DFT results

DFT (PBEsol) gives matlockite-type BaFCl a minimum optical phonon frequency ω_min at the Γ point (imaginary modes negative) of 80.22 cm^-1, an αV/3 (300 K) of 21.87 ppm/°C, an α⊥c(300 K) of 25.93 ppm/°C, a c-axis coefficient of thermal expansion (CTE) at 300 K of 13.74 ppm/°C, a Grüneisen parameter at 300 K of 1.816 and a CP(T = 300 K) of 73.47 J/(mol K).
DFT (PBEsol) gives FeB-type TiSi a minimum optical phonon frequency ω_min at the Γ point (imaginary modes negative) of 170.4 cm^-1, an αV/3 (300 K) of 7.671 ppm/°C, a Grüneisen parameter at 300 K of 1.474, a CP(T = 300 K) of 42.72 J/(mol K) and an absolute entropy at 298.15 K of 39.80 J/(mol K). Experimentally, it has a linear thermal expansion coefficient of 8.8 10⁻⁶/K (293 to 643 K), a heat capacity of 45.4 J/(mol K) (298 K) and a standard entropy of 48.953 J/(mol K) (298 K).
DFT (PBEsol) gives YAgSb2 (space group P4/nmm) a minimum optical phonon frequency ω_min at the Γ point (imaginary modes negative) of 59.33 cm^-1, an αV/3 (300 K) of 14.49 ppm/°C, a Grüneisen parameter at 300 K of 1.850, a CP(T = 300 K) of 100.24 J/(mol K) and an absolute entropy at 298.15 K of 170.32 J/(mol K).
a learned potential, harmonic, at constant volume, on a structure that the potential relaxed and DFT didn't gives CdLi2SiS4 (space group I-4, no. 82) a harmonic phonon heat capacity at 298 K calculated with a machine-learned potential of 168.0 J/(mol K).
DFT (PBEsol) gives AlB2-type TiB2 (space group P6/mmm, no. 191) an αV/3 (300 K) of 4.647 ppm/°C, a Grüneisen parameter at 300 K of 1.279, a CP(T = 300 K) of 43.65 J/(mol K) and an absolute entropy at 298.15 K of 26.892 J/(mol K). When it is measured, the linear thermal expansion coefficient is 8.1 10⁻⁶/K (AlB2 type), the heat capacity is 10.58 cal/(mol K) (298 K) and the standard entropy is 28.5 J/(mol K) (298.15 K).
PET-OMat, harmonic, on a structure that the potential relaxed and DFT didn't predicts that Mn3CaBa3O9 (space group P-6m2, no. 187) has a MLIP ratio of the top to the bottom of the first phonon gap (1 if gapless) of 1, an EZP (ML potential) of 53.4 meV/atom and a vibrational entropy at 298 K from a machine-learning potential of 389 J/(mol K).
PET-OMAD-S (machine-learned potential) gives bcc W an αV/3 (300 K) of 5.204 ppm/°C, a Grüneisen parameter at 300 K of 1.829, a CP(T = 300 K) of 24.00 J/(mol K) and an absolute entropy at 298.15 K of 33.84 J/(mol K). As measured, it has a linear thermal expansion coefficient of 4.4 10⁻⁶/K (293 to 373 K, wire), a Grüneisen parameter of 1.6, a heat capacity of 24.3 J/(mol K) (298.15 K, evaluated compilation) and a standard entropy of 32.6 J/(mol K) (298.15 K, evaluated compilation).
PBEsol, quasi-harmonic to first order, at constant pressure, with the electrons' part, if any predicts that DyTl (space group Pm-3m) has a constant-pressure heat capacity at 300 K calculated with PBEsol of 51.8 J/(mol K).
harmonic phonons (r2SCAN, with PBE+U's Born charges) gives gamma-FeLiO2 a band-edge frequency ratio f_upper/f_lower of the first phononic bandgap calculated with r2SCAN (1 if no gap exists) of 1, a r2SCAN ZPE of 65.6 meV/atom, a vib. entropy (298 K, r2SCAN) of 69.6 J/(mol K) and a CV(298 K) from r2SCAN harmonic phonons of 77.6 J/(mol K). As measured, FeLiO2 (phase not stated) has a standard entropy of 75.3 J/(mol K) (298 K) and a heat capacity of 19.81 cal/(mol K) (298.15 K).
harmonic phonons (r2SCAN+U, with PBEsol+U's Born charges) predicts that TiNi2Li2O5 (space group C2/m, no. 12) has a first phononic bandgap edge ratio f_upper/f_lower from r2SCAN+U (1 when there is no gap) of 1, a vibrational zero-point energy at the r2SCAN+U level of 67.9 meV/atom, a vibrational entropy at 298 K (r2SCAN+U) of 163 J/(mol K) and a phonon heat capacity at 298 K in the harmonic approximation (r2SCAN+U) of 191 J/(mol K).
PBEsol, harmonic, at constant volume predicts that ThAl2CaO6 (space group Pmn2_1, no. 31) has a harmonic Cv(298 K) from PBEsol of 185 J/(mol K).
DFT (PBEsol) predicts that AlN (space group F-43m) has an αV/3 (300 K) of 3.082 ppm/°C, a Grüneisen parameter at 300 K of 0.773, a CP(T = 300 K) of 30.58 J/(mol K) and an absolute entropy at 298.15 K of 20.62 J/(mol K). When AlN (P63mc) is measured, the heat capacity is 30.2 J/(mol K) (300 K, tabulated as constant-volume specific heat) and the standard entropy is 20.17 J/(mol K) (298.15 K). When AlN (hexagonal, P63mc) is measured, the linear thermal expansion coefficient is 4 10⁻⁶/K (single crystal, whisker).
DFT (PBEsol) gives ScCu2Al (space group Fm-3m) a minimum optical phonon frequency ω_min at the Γ point (imaginary modes negative) of 116.9 cm^-1, an αV/3 (300 K) of 13.82 ppm/°C, a Grüneisen parameter at 300 K of 1.814, a CP(T = 300 K) of 95.72 J/(mol K) and an absolute entropy at 298.15 K of 126.88 J/(mol K).
DFT (PBEsol) predicts that wurtzite BeO (space group P6_3mc, no. 186) (at 12 gigapascals) has a minimum optical phonon frequency ω_min at the Γ point (imaginary modes negative) of 324.4 cm^-1, an αV/3 (300 K) of 3.171 ppm/°C, an α⊥c(300 K) of 3.365 ppm/°C, a c-axis coefficient of thermal expansion (CTE) at 300 K of 2.784 ppm/°C, a Grüneisen parameter at 300 K of 0.808 and a CP(T = 300 K) of 24.24 J/(mol K). As measured, BeO (P63mc) at ambient pressure has a linear thermal expansion coefficient of 6.8 10⁻⁶/K (293 to 473 K), a linear thermal expansion coefficient of 8.5 10⁻⁶/K (in the basal plane, 301 to 1022 K), a linear thermal expansion coefficient of 7.8 10⁻⁶/K (along c, 301 to 1022 K), a Grüneisen parameter of 1.27 and a heat capacity of 26.2 J/(mol K) (ceramic, 99.5% purity).
PET-MAD, harmonic, on a structure that the potential relaxed and DFT didn't gives Ru2Th (space group Fd-3m, no. 227) a MLIP ratio of the top to the bottom of the first phonon gap (1 if gapless) of 1, an EZP (ML potential) of 20.1 meV/atom and a vibrational entropy at 298 K from a machine-learning potential of 134.1 J/(mol K).
r2SCAN, harmonic, at constant volume gives PtMg (space group P4/mmm, no. 123) a CV(298 K) from r2SCAN harmonic phonons of 45.8 J/(mol K).
PET-OMAD-S (machine-learned potential) gives InN (space group F-43m, no. 216) an αV/3 (300 K) of 4.024 ppm/°C, a Grüneisen parameter at 300 K of 0.753, a CP(T = 300 K) of 39.36 J/(mol K) and an absolute entropy at 298.15 K of 46.18 J/(mol K). When InN (P63mc) is measured, the heat capacity is 9.96 cal/(mol K) (298.15 K) and the standard entropy is 10.4 cal/(mol K) (298.15 K). When InN (wurtzite, P63mc) is measured, the linear thermal expansion coefficient is 3.8 10⁻⁶/K (298 K).
DFT (PBEsol) gives BiAgS2 (space group R-3m, no. 166) a minimum optical phonon frequency ω_min at the Γ point (imaginary modes negative) of 69.71 cm^-1, an αV/3 (300 K) of 19.20 ppm/°C, a Grüneisen parameter at 300 K of 2.307, a CP(T = 300 K) of 99.88 J/(mol K) and an absolute entropy at 298.15 K of 168.48 J/(mol K). Experiment gives BiAgS2 (phase not stated) a standard entropy of 166.3 J/(mol K) (298 K, EMF).
PET-OMAD-S (machine-learned potential) gives cubic SnBaO3 (at 5 gigapascals) a minimum optical phonon frequency ω_min at the Γ point (imaginary modes negative) of 132.8 cm^-1, an αV/3 (300 K) of 7.919 ppm/°C, a Grüneisen parameter at 300 K of 1.629, a CP(T = 300 K) of 104.25 J/(mol K) and an absolute entropy at 298.15 K of 122.35 J/(mol K). Experiment gives SnBaO3 (cubic, Pm-3m) at ambient pressure a linear thermal expansion coefficient of 9.3 10⁻⁶/K (ceramic, 273 to 593 K).
PBEsol, quasi-harmonic to first order, at constant pressure, with the electrons' part, if any gives CaBa7 (space group Im-3m, no. 229) a constant-pressure heat capacity at 300 K calculated with PBEsol of 208.0 J/(mol K).
PBEsol, harmonic predicts that AuScGe (space group P-6m2, no. 187) (element: Au) has an ω_upper/ω_lower for the first phonon band gap (PBEsol, 1 if none) of 1, a zero-point vibrational energy calculated with PBEsol of 28.2 meV/atom, a vibrational contribution to the entropy at T = 298 K from DFT-PBEsol of 108.6 J/(mol K), an average Au vibrational frequency (PBEsol) of 96 cm^-1, an average force constant of the Au atoms from DFT-PBEsol of 132 N/m and a single-axis r.m.s. vibration amplitude of gold at 0 K calculated with the PBEsol functional of 0.0327 Å.
PBEsol, quasi-harmonic to first order, at constant pressure gives hexagonal NbB2 a constant-pressure heat capacity at 300 K calculated with PBEsol of 50.1 J/(mol K). In the lab, NbB2 (P6/mmm) shows a heat capacity of 49.41 J/(mol K) (298.16 K, drop calorimetry).
PET-OMAD-S (machine-learned potential) predicts that rock-salt SrTe (space group Fm-3m, no. 225) has an αV/3 (300 K) of 14.05 ppm/°C, a Grüneisen parameter at 300 K of 1.233, a CP(T = 300 K) of 49.70 J/(mol K) and an absolute entropy at 298.15 K of 92.12 J/(mol K).
a learned potential, quasi-harmonic to first order, at constant pressure, on a structure that the potential relaxed and DFT didn't predicts that MoAl11 (space group P-31m) has a constant-pressure heat capacity at 300 K from a machine-learning potential of 280 J/(mol K).
DFT (PBEsol) predicts that InPd (space group Pm-3m, no. 221) has an αV/3 (300 K) of 17.02 ppm/°C, a Grüneisen parameter at 300 K of 2.955, a CP(T = 300 K) of 51.36 J/(mol K) and an absolute entropy at 298.15 K of 88.76 J/(mol K).
a learned potential, harmonic, on a structure that the potential relaxed and DFT didn't gives ScBSe3 (space group R-3c) (element: B) a MLIP ratio of the top to the bottom of the first phonon gap (1 if gapless) of 1.06, an EZP (ML potential) of 45.9 meV/atom, a vibrational entropy at 298 K from a machine-learning potential of 154.5 J/(mol K), an average vibrational frequency of B from a machine-learning potential of 588 cm^-1 and a MLIP-predicted per-axis RMS thermal displacement of B atoms at 298 K of 0.096 Å.
r2SCAN, quasi-harmonic to first order, at constant pressure, with the electrons' part, if any predicts that PbSr2Na2O5 (space group C2, no. 5) has a heat capacity at constant pressure at 300 K (r2SCAN) of 220 J/(mol K).
PET-OMAD-S (machine-learned potential) gives Sc4Sb3P (space group Pm-3m) an αV/3 (300 K) of 16.39 ppm/°C, a Grüneisen parameter at 300 K of 2.106, a CP(T = 300 K) of 193.92 J/(mol K) and an absolute entropy at 298.15 K of 276.80 J/(mol K).
PET-OMAD-S (machine-learned potential) gives O3-RhNaO2 an αV/3 (300 K) of 14.84 ppm/°C, a Grüneisen parameter at 300 K of 1.732, a CP(T = 300 K) of 80.16 J/(mol K) and an absolute entropy at 298.15 K of 71.92 J/(mol K).
DFT (PBEsol) predicts that CaSrF4 (space group P4/mmm, no. 123) has an αV/3 (300 K) of 18.96 ppm/°C, a Grüneisen parameter at 300 K of 1.794, a CP(T = 300 K) of 138.06 J/(mol K) and an absolute entropy at 298.15 K of 152.58 J/(mol K).
PET-OMAD-S (machine-learned potential) gives fcc Cu an αV/3 (300 K) of 15.73 ppm/°C, a Grüneisen parameter at 300 K of 2.082, a CP(T = 300 K) of 24.19 J/(mol K) and an absolute entropy at 298.15 K of 31.73 J/(mol K). As measured, it has a linear thermal expansion coefficient of 16.5 10⁻⁶/K (fcc, 298 K), a Grüneisen parameter of 2 (fcc), a heat capacity of 24.5 J/(mol K) (300 K) and a standard entropy of 33.3 J/(mol K) (from free-energy function at 298.15 K).
PBEsol, quasi-harmonic to first order, at constant pressure, with the electrons' part, if any predicts that C14 Ir2Mg has a constant-pressure heat capacity at 300 K calculated with PBEsol of 73.5 J/(mol K).